Measured properties

Q: What unit cell volume has been measured for Ti4Ir2O (eta-carbide type, Fd-3m, 112 atoms per cell, 300 K, powder XRD)?
A: 1570 Å³.

Task: give the experimental result for Gd2C3 (Pu2C3 type, cubic, I-43d, Z = 8).
Answer: unit cell volume 576 Å³

Q: What unit cell volume has been measured for LiVSi2O6 (C2/c, Z = 4, 293 K, diffraction)?
A: 413 Å³.

Q: What unit cell volume has been measured for Hf2Ga3 (Fdd2, Z = 8, polycrystal, powder X-ray diffraction)?
A: 701 Å³.